Simulation summary

rhombohedral SrLa3Mn3CrO12 (R3, No. 146) by r²SCAN+U -> net magnetic moment 0.40 μB/atom
tetragonal Rb2VBr5 (I4mm, No. 107), uniaxial strain ε = -2.4% along [001] by DFT (r2SCAN) -> net magnetic moment 0.25 μB/atom
SrRuO3 (I4/mcm), +1% biaxial strain in the (110) plane, other dimensions held by DFT-LDA -> net magnetic moment 0.28 μB/atom; vs lab value: unstrained SrRuO3 (orthorhombic perovskite, Pnma): saturation moment per atom = 0.32 μB (single crystal, magnetization)
filled skutterudite LaOs4Sb12 by vdW-DF-cx -> net magnetic moment 0.00 μB/atom
monoclinic NaCrTiS4 (Cm, No. 8), P = 5 GPa by HLE17 -> net magnetic moment 0.43 μB/atom
monoclinic NaGd(SO4)2 (P21/m, No. 11) by DFT (r2SCAN) -> net magnetic moment 0.58 μB/atom
orthorhombic Fe5Al3 (Cmmm, No. 65), uniaxial strain ε = -0.75% along [001] by DFT (PBEsol) -> net magnetic moment 0.42 μB/atom
tetragonal scheelite bismuth vanadate by DFT (r2SCAN) -> net magnetic moment 0.00 μB/atom
Pt4Sn (P4/m) by DFT (r2SCAN) -> net magnetic moment 0.00 μB/atom
rhombohedral silver niobate (R3c, No. 161) by r²SCAN+rVV10 -> net magnetic moment 0.00 μB/atom
monoclinic FeCr2Se4 (C2/m, No. 12) by DFT (r2SCAN) -> net magnetic moment 0.00 μB/atom
orthorhombic Mn4CoGe (Cmmm, No. 65) by DFT (PBEsol) (remark: doubtful) -> net magnetic moment 0.27 μB/atom
monoclinic AgNbO4 (P21/m, No. 11) by DFT (r2SCAN) -> net magnetic moment 0.00 μB/atom
Sr3Mn2AmO8 (Amm2) by r²SCAN+U -> net magnetic moment 0.93 μB/atom
hexagonal RbU(SO4)2 (P63/mmc, No. 194) by r²SCAN+U -> net magnetic moment 0.25 μB/atom
orthorhombic Cs2HgPuCl6 (Pmmn, No. 59) by r²SCAN+rVV10 -> net magnetic moment 0.00 μB/atom
hexagonal TiRu6Ge6 (P6/mmm, No. 191) by r²SCAN+rVV10 -> net magnetic moment 0.30 μB/atom
monoclinic Rb3NpSb2Te6 (C2/m, No. 12) by r²SCAN+rVV10 -> net magnetic moment 0.00 μB/atom
monoclinic Mg5VO6 (C2/m, No. 12), (010) surface plane, 4.5-Å-thick slab by r²SCAN+D3(BJ)-ATM -> net magnetic moment 0.18 μB/atom
monoclinic CsTlFe2Cl6 (C2/c, No. 15) by r²SCAN+U+rVV10 -> net magnetic moment 0.00 μB/atom
Lu4BiSb3 (Pm-3m) by DFT (r2SCAN) -> net magnetic moment 0.00 μB/atom
cubic CoNiZnSi (F-43m, No. 216) by MVS (remark: doubtful) -> net magnetic moment 0.29 μB/atom
tetragonal MgMnTe2 (P-4m2, No. 115) by r²SCAN+U -> net magnetic moment 0.00 μB/atom
orthorhombic NaTlS (Pnma, No. 62) by DFT (PBEsol) -> net magnetic moment 0.00 μB/atom
CoPd2 (Immm), spins up-down-up-down by DFT (PBEsol) -> net magnetic moment 0.00 μB/atom
Y5CoBi2 (Pnma) by r²SCAN+rVV10 -> net magnetic moment 0.04 μB/atom
cubic LaRu4P12 (Im-3, No. 204) by HSEsol -> net magnetic moment 0.00 μB/atom
tetragonal PaPoO (P4/nmm, No. 129) by r²SCAN+rVV10 -> net magnetic moment 0.33 μB/atom
Ni4AuIn (C2/m), on the lattice of Pd4AuIn by DFT (PBEsol) -> net magnetic moment 0.16 μB/atom
Y5Co2Ge (I4/mcm) by DFT (r2SCAN) -> net magnetic moment 0.00 μB/atom
Ca2NiZn2P3 (P63/mmc) by DFT (r2SCAN) -> net magnetic moment 0.04 μB/atom
monoclinic Cs3Ca2NpS6 (C2/m, No. 12) by r²SCAN+rVV10 -> net magnetic moment 0.17 μB/atom